DFT results

## MnWV4 (F-43m)
DFT (r2SCAN) results
a: 6.935 Å
theoretical density: 8.812 g/cc
mean nearest-neighbor separation: 2.585 Å

## TiTaNbAl9 (Fmm2, #42)
DFT (r2SCAN) results
a: 5.416 Å
unit cell dimension b: 8.561 Å
unit cell dimension c: 16.24 Å
theoretical density: 4.979 g/cc
mean nearest-neighbor separation: 2.698 Å

## SrCrO4 (P21/c)
PBE+U results
a: 6.823 Å
unit cell dimension b: 7.491 Å
unit cell dimension c: 8.688 Å
β: 126.15 degrees
experimental value: a = 7.065, b = 7.376, c = 6.741 Å (monazite-type, P21/n setting, powder XRD, on the paper's own axes)

## montroydite (HgO) (Pnma, #62), (010) plane strained biaxially by -1.6%
HSE06+D3 results
a: 6.546 Å
unit cell dimension b: 5.812 Å
unit cell dimension c: 3.566 Å
theoretical density: 10.60 g/cc
mean nearest-neighbor separation: 2.027 Å
shortest Hg–neighbor distance in the first coordination shell: 2.027 Å
experimental value: HgO (Pnma): a = 6.612, b = 5.52, c = 3.521 Å (on the paper's own axes); unstrained HgO (montroydite, orthorhombic, Pnma): density = 11.14 g/cm³

## Ti2InC MAX phase
revTPSS results
a: 3.115 Å
unit cell dimension c: 14.044 Å
experimental value: a = 3.13, c = 14.06 Å (MAX phase)

## AlB2-type CrB2 (P6/mmm)
revPBE results
a: 2.971 Å
unit cell dimension c: 3.073 Å
experimental value: a = 2.969, c = 3.066 Å (θ, AlB2 type)

## Cu2CdGeSe2S2 (P1)
hybrid DFT (HSE06) results
a: 5.584 Å
unit cell dimension b: 5.586 Å
unit cell dimension c: 6.812 Å
theoretical density: 5.088 g/cc
mean nearest-neighbor separation: 2.339 Å

## Cu2CdSiTe4 (Fmm2)
hybrid DFT (HSE06) results
a: 8.711 Å
unit cell dimension b: 8.715 Å
unit cell dimension c: 11.90 Å
theoretical density: 5.718 g/cc
mean nearest-neighbor separation: 2.590 Å
average distance between Cd and its 4 nearest neighbours: 2.849 Å
experimental value: Cu2CdSiTe4 (stannite, I-42m): density = 5.86 g/cm³ (300 K, X-ray)

## Ca3Al2O6 (I4/mmm, #139), at p = 6 GPa
DFT (r2SCAN) results
a: 3.613 Å
unit cell dimension c: 18.62 Å
theoretical density: 3.691 g/cc
mean nearest-neighbor separation: 1.937 Å
average of the 5 shortest interatomic distances from the Al site: 1.828 Å
experimental value: Ca3Al2O6 (cubic, Pa-3) at ambient pressure: density = 3.016 g/cm³

## SbNiF6 (R-3, #148), at p = 6 GPa
DFT (r2SCAN) results
a: 4.828 Å
theoretical density: 5.174 g/cc
mean nearest-neighbor separation: 1.971 Å
shortest Ni–neighbor distance in the first coordination shell: 1.964 Å
maximum first-shell Ni–neighbour separation r_max: 1.964 Å
dilatation ΔV/V: -14.33 %

## La3LuSe6 (Pnnm, #58)
r2SCAN+D3 results
a: 14.674 Å
unit cell dimension b: 17.649 Å
unit cell dimension c: 4.163 Å
experimental value: a = 14.62, b = 17.574, c = 4.154 Å (single crystal, 193 K, single-crystal X-ray diffraction, on the paper's own axes)

## Ag2HgSnS2Se2 (Fmm2), Ta substituting for Sn, 1 in 4
DFT (r2SCAN) results
a: 8.273 Å
unit cell dimension b: 8.539 Å
unit cell dimension c: 11.94 Å
avg. dopant–NN distance (4 neighbors): 2.362 Å
relative variation of the volume per atom: -0.130 %

## 3R-MoSe2
HSE06+D3 results
a: 3.266 Å
unit cell dimension c: 19.62 Å
theoretical density: 6.980 g/cc
mean nearest-neighbor separation: 2.506 Å
shortest Se–neighbor distance in the first coordination shell: 2.506 Å
maximum first-shell Se–neighbour separation r_max: 2.506 Å
experimental value: a = 3.292, c = 19.392 Å (3-layer polytype, powder); MoSe2 (P63/mmc): density = 6.9 g/cm³

## B33 ZrNi
DFT (LDA) results
a: 3.236 Å
unit cell dimension b: 9.778 Å
unit cell dimension c: 3.972 Å
experimental value: a = 3.268, c = 4.101 Å (on the paper's own axes)

## Rh3IrAl4 (P4/mmm, #123), (110) plane strained biaxially by -1%
DFT (r2SCAN) results
a: 2.976 Å
unit cell dimension c: 11.82 Å
theoretical density: 9.659 g/cc
mean nearest-neighbor separation: 2.553 Å
shortest Al–neighbor distance in the first coordination shell: 2.549 Å
maximum first-shell Al–neighbour separation r_max: 2.599 Å

## ordered PbS0.25Te0.75 (C2/m, #12), -1.5% strain applied along the [010] axis
DFT (r2SCAN) results
a: 15.11 Å
unit cell dimension b: 4.454 Å
unit cell dimension c: 7.841 Å
theoretical density: 7.958 g/cc
mean nearest-neighbor separation: 3.119 Å
shortest Pb–neighbor distance in the first coordination shell: 3.039 Å

## CuInSnTe3Se (P1)
DFT (r2SCAN) results
a: 6.018 Å
unit cell dimension b: 6.049 Å
unit cell dimension c: 7.385 Å
theoretical density: 5.685 g/cc
mean nearest-neighbor separation: 2.561 Å

## alpha-MoO3
HSEsol results
a: 15.383 Å
unit cell dimension b: 3.648 Å
unit cell dimension c: 3.856 Å
experimental value: a = 13.867, b = 3.695, c = 3.957 Å (orthorhombic alpha-MoO3, powder, the setting, XRD Rietveld refinement, on the paper's own axes)

## CdHg2Zn2Se5 (F222, #22), antimony incorporated on the selenium sublattice (next to 2 Hg and 2 Zn), sublattice concentration 1/15
DFT (r2SCAN) results
a: 5.926 Å
unit cell dimension b: 5.921 Å
unit cell dimension c: 30.61 Å
avg. dopant–NN distance (4 neighbors): 2.648 Å
relative variation of the volume per atom: 1.293 %

## ScTiIr, (001)-oriented film, ~8 Å thick, indexed on the ordered crystal's axes
DFT-PBEsol results
a: 4.276 Å
unit cell dimension b: 6.463 Å
mean nearest-neighbor separation: 2.512 Å
separation of the outermost nuclei along the surface normal: 6.471 Å

## PrH2 (Fm-3m, #225)
RPBE results
a: 5.605 Å
experimental value: a = 5.516 Å (fluorite, 298 K)

## EuIr2Si2 (I4/mmm, #139)
BEEF-vdW results
a: 4.130 Å
unit cell dimension c: 10.204 Å
experimental value: a = 4.084, c = 10.111 Å (300 K, synchrotron powder diffraction)

## Au2InGaSeTe3 (P1, #1), at p = 6 GPa
DFT (r2SCAN) results
a: 6.063 Å
unit cell dimension b: 6.364 Å
unit cell dimension c: 7.000 Å
theoretical density: 8.301 g/cc
mean nearest-neighbor separation: 2.533 Å
first-shell ⟨d⟩ at the Au site: 2.797 Å

## Ba2PbS3 (P-3m1, #164), P3m1 ordered phase, 33% dissimilar pairs
hybrid DFT (HSE06) results
a: 4.434 Å
unit cell dimension c: 10.81 Å
theoretical density: 5.215 g/cc
mean nearest-neighbor separation: 3.112 Å

## Zr3Ni4Ge4 (Immm, #71)
DFT (r2SCAN) results
a: 3.917 Å
unit cell dimension b: 6.501 Å
unit cell dimension c: 12.93 Å
theoretical density: 8.057 g/cc
mean nearest-neighbor separation: 2.501 Å
shortest Ni–neighbor distance in the first coordination shell: 2.385 Å

## Sc2BiSbSe6 (Cm)
r2SCAN+D3(BJ) results
a: 19.22 Å
unit cell dimension b: 3.956 Å
unit cell dimension c: 6.854 Å
theoretical density: 5.742 g/cc
mean nearest-neighbor separation: 2.710 Å
cell angle beta (conventional cell): 96.86 degrees

## ordered Sn0.0625Ge0.375Si0.5625 (Pm, #6), gallium incorporated on the silicon sublattice (site 1 of 9), sublattice concentration 1/18
DFT (r2SCAN) results
a: 6.820 Å
unit cell dimension b: 3.937 Å
unit cell dimension c: 13.08 Å
avg. dopant–NN distance (4 neighbors): 2.408 Å
relative variation of the volume per atom: 0.276 %

## PdTe2Br6 (P-1, #2), at p = 8 GPa
rVV10 results
a: 4.156 Å
unit cell dimension b: 6.734 Å
unit cell dimension c: 9.070 Å
theoretical density: 6.093 g/cc
mean nearest-neighbor separation: 2.537 Å
shortest Te–neighbor distance in the first coordination shell: 2.539 Å

## Rh5Sn3 (Cmmm), -3.6% biaxial strain in the (001) plane
DFT (r2SCAN) results
a: 7.082 Å
unit cell dimension b: 8.117 Å
unit cell dimension c: 4.299 Å
theoretical density: 11.70 g/cc
mean nearest-neighbor separation: 2.658 Å
shortest Rh–neighbor distance in the first coordination shell: 2.624 Å

## Ba3ThSe7 (Imm2, #44)
r2SCAN-L results
a: 5.847 Å
unit cell dimension b: 12.539 Å
unit cell dimension c: 9.587 Å

## V3Mo2Pd (P4/mmm, #123)
DFT (r2SCAN) results
a: 3.078 Å
unit cell dimension c: 9.083 Å

## C10H6Br2AgI4N2 (P-1)
r2SCAN+D3(BJ) results
a: 6.691 Å
unit cell dimension b: 8.750 Å
unit cell dimension c: 8.781 Å
theoretical density: 3.379 g/cc
mean nearest-neighbor separation: 1.475 Å
shortest Br–neighbor distance in the first coordination shell: 2.615 Å